Calculated properties

- CrAl4, (101) film, about 12 Å thick ({215} on the underlying tetragonal axes): DFT-r2SCAN average DOS within approximately ±0.2 eV of the Fermi level 0.463 states/eV per atom, spin polarisation in the vicinity of the Fermi level -28.35 %, largest local spin magnetic moment μ_spin 3.324 μ_B
- alpha-Cr2Zr: DFT-PBEsol isotropic Poisson ratio (VRH) 0.371, polycrystalline longitudinal sound velocity 6.005 km s⁻¹, speed of sound (shear waves, polycrystal) 2.718 km s⁻¹, ΘD (elastic) 373.6 K
- Al2GePt5 [Pbam]: DFT-r2SCAN imaginary part of the interband dielectric function at 0.5 eV 49, imaginary part of the interband dielectric function at 0.75 eV 37, imaginary part of the interband dielectric function at 1 eV 29, imaginary part of the interband dielectric function at 1.25 eV 31, imaginary part of the interband dielectric function at 1.5 eV 30, imaginary part of the interband dielectric function at 2 eV 21
- BaBiPd2Sn [P21/m]: r2SCAN+rVV10 nearest-neighbour Pd–Sn distance 2.69 Å, nearest-neighbour Pd–Bi distance 2.83 Å, nearest-neighbour Ba–Pd distance 3.21 Å
- titania-B, hole carriers: r2SCAN + SOC (remark: The holes are so heavy that they may hop rather than move in bands, which the calculation assumes) S at carrier concentration 1e+18 cm⁻³ and T = 300 K 767 μV/K, S at carrier concentration 1e+19 cm⁻³ and T = 300 K 569 μV/K, S at carrier concentration 1e+20 cm⁻³ and T = 300 K 372 μV/K, S at carrier concentration 1e+21 cm⁻³ and T = 300 K 187 μV/K
- Sr2ZnSbP [Cmc21]: DFT-HSE06 calculated bandgap energy 0.67 eV
- Al2Se3 [P3m1]: r2SCAN+rVV10 average phonon frequency of the Al atoms 285 1/cm, average phonon frequency of the Se atoms 151 1/cm
- Mg2S3Sn [P-3m1]: DFT-HSE06 calculated bandgap energy 1.51 eV
- Rb4ScTe8Y3 [R-3m]: r2SCAN+rVV10 average Bader volume per Rb atom 29.5 Å³, average Bader volume per Y atom 16.6 Å³, average Bader volume per Sc atom 12.4 Å³, average Bader volume per Te atom 49.5 Å³
- Br6CsHgIn [P312]: DFT-PBEsol B0 13 GPa
- K3CdH5 [I4/mcm]: DFT-r2SCAN lowest optical-branch frequency at the BZ center (negative for an imaginary mode) 54.00 1/cm, average electronic part of the relative permittivity 2.898, long-wavelength index of refraction (isotropic average) 1.702, birefringence Δn (ne − no) 0.023
- AlCuHg2Te4 [I-4]: r2SCAN+rVV10 B0 50 GPa
- CaLaSr [P4/nmm]: DFT-r2SCAN average Bader volume per Sr atom 43.5 Å³, average Bader volume per Ca atom 41.3 Å³, average Bader volume per La atom 52.2 Å³
- Ba3Si2Zn2 [C2/m]: DFT-r2SCAN average Bader volume per Ba atom 30.4 Å³, average Bader volume per Zn atom 26.8 Å³, average Bader volume per Si atom 34.6 Å³
- Al4La2PdZn3 [P-4m2]: DFT-r2SCAN imaginary part of the interband dielectric function at 0.5 eV 63, imaginary part of the interband dielectric function at 0.75 eV 31, imaginary part of the interband dielectric function at 1 eV 25, imaginary part of the interband dielectric function at 1.25 eV 21, imaginary part of the interband dielectric function at 1.5 eV 26, imaginary part of the interband dielectric function at 2 eV 23
- AlCu3Pd4 [I4/mmm]: DFT-r2SCAN imaginary part of the interband dielectric function at 3 eV 9.9, imaginary part of the interband dielectric function at 5 eV 5.2
- Ba2Ca2SSb2 [I4/mmm]: r2SCAN+rVV10 average Bader volume per Ba atom 32.3 Å³, average Bader volume per Ca atom 14.6 Å³, average Bader volume per Sb atom 60.9 Å³, average Bader volume per S atom 28.9 Å³
- AlC3Y3 [Pmma], conduction-band electrons: r2SCAN + SOC (remark: The undoped crystal's own electrons and holes change the coefficient by 10 μV/K or more up to 10²¹ per cm³ at 300 K, up to 10²¹ at 600 K and up to 10²¹ at 900 K, and the second set's often at heavier doping and lower temperature too. Those values, of which some even have their sign reversed, hang on the overlap, and on giving electrons and holes the same relaxation time. r2SCAN can close a real gap. HSE06 gives these bands no gap) S at carrier concentration 1e+19 cm⁻³ and T = 600 K 1 μV/K, S at carrier concentration 1e+20 cm⁻³ and T = 600 K 1 μV/K, S at carrier concentration 1e+21 cm⁻³ and T = 600 K 4 μV/K
- Cl3IrSr4 [P2/c]: r2SCAN+rVV10 mean atomic volume 30.1 Å³ per atom
- mozartite CaHMnO5Si: r2SCAN+U unsigned quadrupole coupling constant (QCC) of Mn 7.54 MHz, highest ν_NQR(Mn) 2.01 MHz, Vzz(H) 1.99 ×10²¹ V/m², quadrupole asymmetry parameter for hydrogen 0.02, unsigned quadrupole coupling constant (QCC) of H 0.137 MHz, highest ν_NQR(H) 0.104 MHz
- orthorhombic perovskite ytterbium chromite: r2SCAN+U largest sphere-integrated spin magnetic moment 2.33 μ_B, average spin splitting in the highest 1 eV of occupied states 0.011 eV, mean spin splitting ⟨ΔEs⟩ of the empty bands (lowest 1 eV) 0.005 eV, min E(other magnetic orders) − min E(altermagnetic orders) 0.0 meV per magnetic atom [lab value: ordered moment = 2.8 μB (for Cr, 4.2 K)]
- Ag5S6Sb [C2/m]: DFT-r2SCAN nearest-neighbour Ag–S distance 2.54 Å, nearest-neighbour Sb–S distance 2.54 Å
- Au2O7Te2 [Pba2]: r2SCAN+rVV10 B0 44 GPa
- ORb2Se2Zn2 [C2/m]: DFT-r2SCAN average Zn nearest-neighbor distance 1.889 Å
- IrLaPdSb2 [P4/nmm]: DFT-r2SCAN unsigned quadrupole coupling constant (QCC) of Pd 31.0 MHz, highest ν_NQR(Pd) 9.29 MHz
- Mg6Sc2Y [P6/mmm], (10-10) face, ScMg2-terminated, with YMg2 beneath: DFT-r2SCAN surface energy γ 0.96 J m⁻²
- SSeTe2Zr2 [P3m1], (0001) plane strained biaxially by -3%: r2SCAN+rVV10 lowest optical-branch frequency at the BZ center (negative for an imaginary mode) 23.84 1/cm
- arsenic dioxide [Im-3m]: DFT (LDA) mean atomic volume 11.1 Å³ per atom [lab value: AsO2 (Pnma): volume = 13.63 Å³/atom (diffraction)]
- La3Fe2C6 [P21/m]: DFT-r2SCAN B0 88 GPa
- OSnTi3 [Cmcm]: DFT-r2SCAN average Bader volume per Ti atom 12.1 Å³, average Bader volume per Sn atom 27.5 Å³, average Bader volume per O atom 10.2 Å³
- F30O6Te7 [R-3], Mn substituting for Te: the study of a defect (r2SCAN+rVV10, along one configuration coordinate) defect luminescence FWHM at room temperature 0.53 eV, Huang–Rhys parameter S of the defect center 9.1
- Ba2MnO6Sn [Fm-3m]: r2SCAN+U (remark: without LO-TO splitting) maximum zone-center phonon frequency (no LO-TO splitting) 716 1/cm